{"formula": "Ca4Te2SeS", "sg": "P2/m, No. 10", "case": "n-type conduction", "xc": "HSE06 + spin-orbit coupling", "maximum power factor per unit relaxation time (PF/τ) at 300 K [×10¹⁰ W/(m K² s)]": 10, "maximum power factor per unit relaxation time (PF/τ) at 600 K [×10¹⁰ W/(m K² s)]": 28, "maximum power factor per unit relaxation time (PF/τ) at 900 K [×10¹⁰ W/(m K² s)]": 50}
{"formula": "BiSb3O9", "sg": "P2_1/m, No. 11", "case": "substitutional Ni impurity at the Sb site (Ni_Sb), site 4f at 0.47 0.01 0.7, in equilibrium with the phases into which the crystal would decompose", "xc": "r2SCAN with HSE06 band edges", "formation energy at the VBM for charge state +2 [eV]": 3.63, "formation energy at the VBM for charge state 0 [eV]": 4.65, "formation energy at the VBM for charge state -1 [eV]": 5.99, "formation energy at the VBM for charge state -2 [eV]": 7.43, "formation energy at the VBM for charge state -3 [eV]": 9.96}
{"formula": "C20H28Cu3N4O16", "sg": "P-1, No. 2", "xc": "r2SCAN+rVV10", "μ_0M [T]": 0.018}
{"formula": "Y2SnAs", "sg": "R-3m", "xc": "r2SCAN+rVV10", "mean net atomic charge of Y from Bader analysis [e]": 1.70, "mean net atomic charge of Sn from Bader analysis [e]": -1.51, "mean net atomic charge of As from Bader analysis [e]": -1.88}
{"formula": "Zr5Ir2", "sg": "C2/c, No. 15", "xc": "r2SCAN meta-GGA", "ħω_p (intraband, unscreened) [eV]": 1.88, "lowest principal unscreened plasma frequency [eV]": 1.33, "position of the lowest plasmon resonance [eV]": 16.08, "plasmonic quality factor −ε_1/ε_2 at 633 nm": 0.04, "solar absorptivity of the opaque material [%]": 43, "luminous transmittance T_lum for a 10 nm thin film [%]": 24}
{"formula": "YCu4Au", "sg": "F-43m, No. 216", "case": "(111) face, top layer 3 Cu, then Au", "xc": "r2SCAN meta-GGA", "work function Φ [eV]": 4.2}
{"formula": "HfBi2", "sg": "Pnnm, No. 58", "xc": "r2SCAN+rVV10", "DOS(E_F) (with SOC) [per eV per atom]": 0.26}
{"formula": "Sr2ZnIn7", "sg": "P-4m2, No. 115", "xc": "r2SCAN meta-GGA", "V/N [Å³ per atom]": 28}
{"formula": "CaIrF6·2H2O", "sg": "P2_1/c, No. 14", "xc": "r2SCAN meta-GGA", "principal EFG component V_zz at the Ca site [×10²¹ V/m²]": 1.14, "Ca-site field-gradient asymmetry parameter": 0.35, "absolute value of the nuclear quadrupole coupling constant of calcium [MHz]": 1.12, "highest Ca NQR frequency [MHz]": 0.238}
{"formula": "Ba(IO3)2", "sg": "C2/c, No. 15", "xc": "r2SCAN meta-GGA", "absolute value of the nuclear quadrupole coupling constant of iodine [MHz]": 910, "highest I NQR frequency [MHz]": 273}
{"formula": "Li4Nb3V3Sb2O16", "sg": "Cm, No. 8", "xc": "r2SCAN+U", "average electron effective mass [mₑ]": 5.60}
{"formula": "chalcopyrite CdGeP2", "case": "+3% biaxial strain in the (001) plane", "xc": "r2SCAN meta-GGA", "strain energy per atom [meV atom⁻¹]": 11.36, "mean in-plane stress σ_∥ (positive = tensile) [GPa]": 2.639}
{"formula": "Zr6In5Ga", "sg": "Immm, No. 71", "xc": "r2SCAN meta-GGA", "plasma frequency [eV]": 4.23, "√⟨v_F²⟩ [×10⁵ m/s]": 5.31, "ρ·λ [×10⁻¹⁶ Ω m²]": 15.3, "lowest plasma frequency ω_p [eV]": 3.48, "maximum plasma frequency [eV]": 4.59, "product of bulk resistivity and mean free path (ρ_0λ) along the optimal axis [×10⁻¹⁶ Ω m²]": 12.8}
{"formula": "SrMgSbF", "sg": "P4/nmm", "case": "La on Sr's site", "xc": "r2SCAN with HSE06 band edges", "remark": "further charges may be stable", "number of unpaired electrons (q = +1)": 0.00, "number of unpaired electrons (q = 0)": 1}
{"formula": "PrErH2Cl4", "sg": "P-6m2, No. 187", "case": "substitutional Zr impurity at the Er site (Zr_Er), in equilibrium with the phases into which the crystal would decompose", "xc": "r2SCAN+rVV10 with HSE06 band edges", "E_form (E_F at midgap) [eV]": 1.42}
{"formula": "Pa-3 PdAs2(110) on I4/mmm Bi2O2Te(103)", "xc": "r2SCAN+rVV10", "shortest distance across the interface [Å]": 1.80}
{"formula": "Cu2HgSiTe3S", "sg": "Cm, No. 8", "xc": "r2SCAN + spin-orbit coupling", "remark": "The undoped crystal's own electrons and holes change the coefficient by 10 μV/K or more up to 10¹⁸ per cm³ at 300 K, up to 10¹⁹ at 600 K and up to 10²⁰ at 900 K, and the second set's often at heavier doping and lower temperature too. Those values, of which some even have their sign reversed, hang on the gap, and on giving electrons and holes the same relaxation time. r2SCAN usually makes a gap too narrow. HSE06 gives these bands a gap of 0.70 eV", "300 K thermoelectric power (TEP) without doping [μV K⁻¹]": -85, "600 K thermoelectric power (TEP) without doping [μV K⁻¹]": -75, "900 K thermoelectric power (TEP) without doping [μV K⁻¹]": -74}
{"formula": "Cs2Li2BaBr6", "sg": "C2/m", "xc": "r2SCAN+rVV10", "calculated energy band gap [eV]": 4.8}
{"formula": "TcBr3", "sg": "Pmmn", "xc": "HSE06 hybrid DFT", "calculated energy band gap [eV]": 1.5}
{"formula": "Y4O(NO3)(OH)9", "sg": "P21", "xc": "r2SCAN meta-GGA", "electron DOS effective mass [mₑ]": 22, "effective conduction band density of states (300 K) [per cm³]": 2.6e+21, "E_CB2 − E_CB1 [eV]": 0.00, "hole eff. mass [mₑ]": 11, "effective hole mass for density of states calculations [mₑ]": 8.1, "effective density of states at the valence band edge at 300 K [per cm³]": 5.7e+20}
{"formula": "Hf3Zr3CrBi2", "sg": "P-62m, No. 189", "xc": "r2SCAN meta-GGA", "E_form [eV atom⁻¹]": -0.2}
{"formula": "Zn2SeS", "sg": "P3m1, No. 156", "xc": "r2SCAN meta-GGA", "C11 [GPa]": 116, "C12 [GPa]": 53.1, "C13 [GPa]": 40.5, "C33 [GPa]": 139, "C44 [GPa]": 26.7, "C14 [GPa]": -0.8}
{"formula": "cubic K3Sb", "case": "substitutional Sm impurity at the K site (Sm_K), site 8c at 0.25 0.25 0.25, in the growth that favours it most", "xc": "r2SCAN+rVV10 with HSE06 band edges", "remark": "further charges may be stable", "formation energy at the VBM for charge state +2 [eV]": -1.56, "formation energy at the VBM for charge state +1 [eV]": -0.14, "formation energy at the VBM for charge state 0 [eV]": 1.31}
{"formula": "TiNi14Si", "sg": "P4/mmm, No. 123", "xc": "r2SCAN meta-GGA", "μ_0M [T]": 0.46, "DOS spin polarization at E_F [%]": -72}
{"formula": "MgTi2O5", "sg": "Cmc2_1, No. 36", "xc": "r2SCAN meta-GGA", "largest linear electro-optic coefficient [pm/V]": 9.45, "max. electro-optic FOM (n³r) [pm/V]": 111, "maximum n³r/ε with ε along the applied field [pm/V]": 2.17}
{"formula": "Nb2In", "sg": "I4/mmm, No. 139", "xc": "r2SCAN meta-GGA", "nearest-neighbour spacing d(Nb–Nb) [Å]": 2.80, "Nb–In nearest-neighbor distance [Å]": 3.01}
{"formula": "CsNa2CuO2", "sg": "Pnnm, No. 58", "xc": "r2SCAN shifted to the HSE06 gap", "refractive index n_a at 589 nm": 1.89, "refractive index along the b axis at 589 nm": 1.88, "index of refraction along c at a wavelength of 589 nm": 1.86}
{"formula": "BaIn2Ge2", "sg": "I4/mmm", "xc": "r2SCAN meta-GGA", "real relative permittivity (n² − k²) at 633 nm": 3.0, "imaginary relative permittivity (2nk) at 633 nm": 20}
{"formula": "Ca3Sb2", "sg": "P-3m1", "xc": "HSE06 hybrid DFT", "high-frequency relative permittivity": 7.70, "index of refraction": 2.78, "linear birefringence": 0.115, "normal-incidence reflectance below the band gap": 0.221, "electronic part of the polarisability (α_el) [Å³ per formula unit]": 27.5}
{"formula": "Hg0.3125Mg0.6875S0.5Te0.5/In0.25Al0.75As0.1875Sb0.8125 heterostructure on InAs(110)", "xc": "HSE06 + spin-orbit coupling", "remark": "this method failed a lab check: barrier for electrons", "electron barrier from Hg0.3125Mg0.6875S0.5Te0.5 into In0.25Al0.75As0.1875Sb0.8125 [eV]": 0.636}
{"formula": "BaDyFe2O5", "sg": "Pmma, No. 51", "xc": "r2SCAN+U", "V/N [Å³ per atom]": 13, "experiment": "volume 12.99 Å³/atom (diffraction)"}
{"formula": "cementite-type Fe3B", "xc": "DFT (PBEsol)", "resistivity ρ at 300 K [micro-ohm cm]": 98}